1. GeIn2 (P-1): DFT (r2SCAN) mean atomic volume 25.8 Å³ per atom
2. K4La3PrS8 (R-3m): r2SCAN+rVV10 shortest Pr–S distance 2.89 angstrom, shortest La–S distance 2.90 angstrom, shortest K–S distance 3.22 angstrom
3. AlHfPd14 (P4/mmm), neutral point defect Va_Pd (site 3 of 5), 32-atom cell: rMGGAC density of states within about 0.4 eV of the Fermi energy 0.903 states/eV per atom
4. a-Ta0.6P0.4O2.5 on GaN: DFT (r2SCAN) (remark: a learned potential made the glass) gate dielectric density 4.728 g/cc, gate dielectric optical permittivity ε_opt 3.020
5. GaNiTi (I4mm): MACE-MPA-0 (machine-learned potential) enthalpy of formation -0.43 eV/atom
6. Cu2SbZr (P63/mmc): HSE12 theoretical bandgap energy 0.00 eV
7. hexagonal gallium(III) sulfide: DFT (r2SCAN) dν/dP of the highest-wavenumber mode 3.3 cm-1/GPa, −∂ln ν/∂ln V for the topmost phonon mode 0.30, lowest Grüneisen parameter among modes from 50 cm-1 upward -0.2, bulk modulus of elasticity 36 GPa; vs lab value: Ga2S3 (Cc): bulk modulus 47 GPa (powder, high-pressure X-ray diffraction)
8. Zr3Ag2Al (P4/mmm), (102) surface: DFT (r2SCAN) γ_surf 1.71 J/m²
9. OSc4 (Pm-3m): DFT (r2SCAN) V_zz(O) 0.00 ×10²¹ V/m²
10. MgNZr3 (Pmmm): HISS (remark: without LO-TO splitting) highest optical phonon frequency at Γ 597 cm⁻¹
11. alpha-beryllium sulfate, at 4.5 GPa: DFT (PBEsol) lowest q = 0 optical phonon frequency ν_opt (minus sign if imaginary) 208.2 cm⁻¹, average κ_L at 300 K 21.94 W/m-K, lattice thermal conductivity κ_⊥ (normal to c) at 300 K 21.59 W/m-K, lattice thermal conductivity κ_L along c at 300 K 22.64 W/m-K, directionally averaged lattice thermal conductivity at 300 K without isotope scattering 22.01 W/m-K
12. K6Fe2O5 (Cm): SOGGA magnetic moment per atom 0.00 Bohr magnetons per atom
13. CHf6 (P-31m): the Boltzmann equation for a metal (on r2SCAN's electron-phonon coupling, with PBEsol's spin-orbit correction) r2SCAN electron mean free path at 300 K, including any spin-orbit correction 4.8 nm, intrinsic (phonon-limited) resistivity ρ_e-ph at T = 300 K (r²SCAN plus SOC correction, if any) 64.62 μΩ cm, electrical resistivity of a square nanowire 8 nm wide at 300 K (r2SCAN, with any SOC correction) 67.8 μΩ cm, electron transport relaxation time τ_tr at 300 K (Drude model, r2SCAN, incl. any SOC correction) 14.9 fs, ratio of the largest to the smallest principal resistivity 1.60, minimum eigenvalue of the electron-phonon resistivity tensor ρ_e-ph at 300 K 48.40 μΩ cm
14. GaO6Sc3 (R-3), at 300 K: DFT (r2SCAN) phononic part of the thermal conductivity 13 W/m-K, monoisotopic lattice thermal conductivity 13 W/m-K, lattice thermal conductivity of a polycrystal with 100 nm grains 7.6 W/m-K, lattice thermal diffusivity 4.6 mm²/s, constant-volume heat capacity 2.75 MJ/(m³ K), anharmonic linewidth/frequency (heat-capacity-weighted, %) 1.5
15. wolframite-type scandium tantalate, point defect Pr_Sc: r2SCAN with HSE06 band edges (remark: further charges may be stable; 4f levels left out) transition level (4+/0) above E_v 0.66 eV, transition level (4+/0) below E_c 5.14 eV
16. GaLaMg2N (Cmcm): DFT (r2SCAN) V_zz(N) 0.78 ×10²¹ V/m², η_Q(N) 0.20, N quadrupolar coupling magnitude 0.385 MHz, position of the highest-frequency peak in the nitrogen NQR spectrum 0.308 MHz
17. (2 0 -1)-oriented Al2La4O9 surface (P21/c), top layer AlO2, then La4O5, from the bulk band edges: hybrid DFT (HSE06) surface ionization energy 5.99 eV
18. Pnma PdSi(011) on P-6m2 WC(10-10): r2SCAN+rVV10 work of separation 2.65 J/m², shortest film–substrate distance 1.83 angstrom, contact potential difference (CPD) -0.701 eV
19. IrSb2 (P21/c), point defect N_Sb, site 4e at 0.16 0.64 0.32, in the growth that favours it most: r2SCAN with HSE06 band edges (remark: further charges may be stable) charge-state +2 formation energy (E_F at the VB maximum) 4.08 eV, charge-state +1 formation energy (E_F at the VB maximum) 4.23 eV, charge-state 0 formation energy (E_F at the VB maximum) 4.44 eV, charge-state -2 formation energy (E_F at the VB maximum) 5.74 eV
20. InRb2Sb2 (C2/m): r2SCAN+rVV10 electronic DOS at the Fermi energy 0.28 per eV per atom
21. (1 1 0)-oriented Ca4H12Rh3 surface (Im-3m), another cut: DFT (r2SCAN) γ_surf 0.89 J/m²
22. FePt3Zn (C2/c): DFT (r2SCAN) electronic DOS at the Fermi energy 0.46 per eV per atom
23. Fm-3m Au(111) on R-3 CaSnF6(01-12): r2SCAN+rVV10 shortest film–substrate distance 2.67 angstrom, interfacial dipole shift -0.324 eV
24. Mn4MoV (C2): DFT (r2SCAN) enthalpy of formation 0.13 eV/atom
25. CaPPd (I41md): DFT (r2SCAN) optical reflectivity R at 450 nm 37 %, optical reflectivity R at 550 nm 47 %, optical reflectivity R at 633 nm 46 %, optical reflectivity R at 650 nm 47 %
26. PaS4Tl3 (Cmmm): hybrid DFT (HSE06) theoretical bandgap energy 1.08 eV
27. Co2Fe (P-1): DFT (r2SCAN) μ_0M 2.29 T, electron spin polarisation at ε_F -62 %
28. pyrite-type MgSe2, point defect O_Se: r2SCAN with HSE06 band edges luminescence band width at 300 K for capture of a hole by the defect with charge -2 0.39 eV
29. vacancy-ordered double perovskite rubidium hexachlorotellurate: DFT (PBEsol) lattice parameter along the a axis 10.20 angstrom, density 3.200 g/cc, average distance from each atom to its closest neighbor 2.776 angstrom; vs lab value: a = 10.233 Å (K2PtCl6 type, single crystal, Weissenberg and precession X-ray), density 3.144 g/cm³ (K2PtCl6 type, 298 K, under toluene, pycnometry)
30. Rh3Ru (I4/mmm): DFT-LDA lowest q = 0 optical phonon frequency ν_opt (minus sign if imaginary) 180.2 cm⁻¹
31. lithium zirconium chloride (Li2ZrCl6) (P-31c): r2SCAN+rVV10 m_h* (ab plane) 4.7 m0, c-axis hole effective mass 0.76 m0
32. Cr3Se2S2 (C2/m): DFT (r2SCAN) theoretical band gap in the semiconducting spin channel 1.69 eV